Computed values

Task: estimate the r2SCAN result for the lithium indium rhodium oxide LiInRh₄O₈ (F4̄3m).
Answer: bulk modulus 165 GPa

Task: estimate the r2SCAN result for SrBeAsH (P3m1).
Answer: bulk modulus 63 GPa

Task: estimate the r2SCAN result for the yttrium cobalt indium germanide Y₄Co₂InGe₄ (C2/m).
Answer: bulk modulus 92 GPa

Task: estimate the r2SCAN result for Cs2ZnOs(CN)6 (Fm-3m).
Answer: bulk modulus 64 GPa

Q: What does MACE-MPA-0 (machine-learned potential) give for CuAgSb₂O₄ (Pmn2₁) (remark: doubtful: it relaxed to a cell whose proportions differ from the given one's by over 8%)?
A: The bulk modulus is 50 GPa.

Task: estimate the PBEsol result for Pd₂Pt₂NiCu₃ intermetallic (P4/mmm) (2 + 2 superlattice).
Answer: bulk modulus 211 GPa

As measured, CaZrO3 (Pnma) has a bulk modulus of 154 GPa (GdFeO3-type perovskite, isothermal, from high-pressure compression).
Task: estimate the revTPSS result for orthorhombic CaZrO3 (Pnma).
Answer: bulk modulus 155 GPa

Task: estimate the r2SCAN result for NbMnFeAl (F-43m).
Answer: bulk modulus 144 GPa

Q: What does PET-OMat-S (machine-learned potential) give for the cesium lead chloride Cs₂PbCl₄ (C2/m)?
A: The bulk modulus is 11 GPa.

Q: What does r2SCAN give for Ti₅MnRh₄ intermetallic (P4/mmm)?
A: The bulk modulus is 195 GPa.

Task: estimate the r2SCAN result for Ti₂WRh₉ intermetallic (R3m).
Answer: bulk modulus 271 GPa

Q: What does r2SCAN give for Sc₃Au₄Al₂ intermetallic (C2/m)?
A: The bulk modulus is 108 GPa.

Experimentally, YbSe (Fm-3m) has a bulk modulus of 61 GPa (powder, high-pressure X-ray diffraction).
Task: estimate the LDA result for rock salt YbSe.
Answer: bulk modulus 66 GPa

Task: estimate the r2SCAN result for the bismuth copper selenide BiCu₃Se₄ (I4̄2m).
Answer: bulk modulus 64 GPa

Q: What does r2SCAN give for orthorhombic ZnSiN2 (Pna21)?
A: The bulk modulus is 214 GPa.

Q: What does r2SCAN give for CdGaIO₆ (P3̄1c)?
A: The bulk modulus is 129 GPa.

Q: What does r2SCAN+U give for the barium manganese vanadium oxide BaMnV₂O₈ (C2/m)?
A: The bulk modulus is 59 GPa.

Task: estimate the r2SCAN result for the mercury indium aluminum chloride Hg₂InAlCl₄ (Cm).
Answer: bulk modulus 9 GPa

Q: What does PET-OMat-S (machine-learned potential) give for the lanthanum indium sulfide La₃InS (Pm3̄m)?
A: The bulk modulus is 50 GPa.

Q: What does r2SCAN+U give for NaMnSi₂O₆ pyroxene?
A: The bulk modulus is 129 GPa.

Q: What does r2SCAN give for the zinc manganese selenide Zn₃MnSe₄ (P4̄3m)?
A: The bulk modulus is 62 GPa.

Q: What does r2SCAN give for the manganese titanium gallium sulfide Mn₂Ti₃GaS₈ (R3̄m) (on the lattice of Mn2Cr3GaS8) (remark: doubtful)?
A: The bulk modulus is 93 GPa.

Q: What does r2SCAN give for Ag₄Al₃ intermetallic (Immm)?
A: The bulk modulus is 106 GPa.

Task: estimate the PBEsol result for Sc₄AlC₂Pb (P6̄m2).
Answer: bulk modulus 94 GPa

Task: estimate the r2SCAN result for the yttrium magnesium iridium germanide Y₂MgIr₄Ge₃ (P4̄m2).
Answer: bulk modulus 158 GPa

Task: estimate the MACE-MPA-0 (machine-learned potential) result for Mn2FeMoO6 (R3).
Answer: bulk modulus 108 GPa

Q: What does r2SCAN give for KTlCdSnSe₄ (I222)?
A: The bulk modulus is 25 GPa.

Q: What does r2SCAN give for HfZr₄Co₅ intermetallic (P4/mmm)?
A: The bulk modulus is 137 GPa.

Task: estimate the r2SCAN result for the calcium silicide Ca₂Si (P4/nmm).
Answer: bulk modulus 36 GPa

Q: What does r2SCAN give for Li₃SbSSe₃ (R3m)?
A: The bulk modulus is 9 GPa.

Experiment gives HfB2 (P6/mmm) a bulk modulus of 222 GPa.
Q: What does optB86b-vdW give for AlB2-type HfB2 (P6/mmm)?
A: The bulk modulus is 258 GPa.

Q: What does r2SCAN give for ScOF (Pca2₁)?
A: The bulk modulus is 148 GPa.